DFT results

rhombohedral magnesium tin nitride (MgSnN2) (R3m, no. 160), neutral Mg on the Sn site (Mg_{Sn}), 28-atom cell by MS2 (remark: doubtful) -> theoretical largest Eg near the Fermi energy 0.216 eV; vs expt.: undoped MgSnN2 (alloy, Fm-3m): band gap 2.3 eV
MgCd3Zn2S6 (P3m1), neutral Mg-on-S antisite (site 4 of 6), 36-atom cell by HSE06@PBE -> theoretical largest Eg near the Fermi energy 0.847 eV, theoretical E_gap (HOMO-LUMO) 0.361 eV
rhombohedral magnesium cyanamide (MgCN2) (R-3m, no. 166), neutral interstitial O atom (O_{i}), 32-atom cell by mBJ -> theoretical largest Eg near the Fermi energy 4.371 eV, theoretical E_gap (HOMO-LUMO) 4.371 eV
SnS2, neutral S vacancy in a sheet, 36-atom cell by HSE06@PBE -> theoretical largest Eg near the Fermi energy 1.384 eV, theoretical E_gap (HOMO-LUMO) 1.384 eV
alpha-thorium silicate, Th-site Y (Y_{Th}), 1 in 8 by r2SCAN -> theoretical largest Eg near the Fermi energy 5.660 eV, theoretical E_gap (HOMO-LUMO) 0.000 eV
trigonal ZrSnO4 (P-3m1, no. 164) by HSEsol -> theoretical largest Eg near the Fermi energy 3.547 eV, theoretical E_gap (HOMO-LUMO) 3.547 eV
orthorhombic cadmium selenite (CdSeO3) (Pnma, no. 62), O-site N (N_{O}) (1-fold site), 8.33% N by HSE06@PBE -> theoretical largest Eg near the Fermi energy 2.202 eV, theoretical E_gap (HOMO-LUMO) 1.977 eV, net spin magnetic moment per cell 1 Bohr magnetons, maximum site-projected spin moment 0.244 Bohr magnetons
monoclinic ordered Mg0.5Hg0.5I2 (P21/m, no. 11), neutral I on the Hg site (I_{Hg}), 24-atom cell by PBE+D3(BJ) -> theoretical largest Eg near the Fermi energy 1.260 eV, theoretical E_gap (HOMO-LUMO) 0.000 eV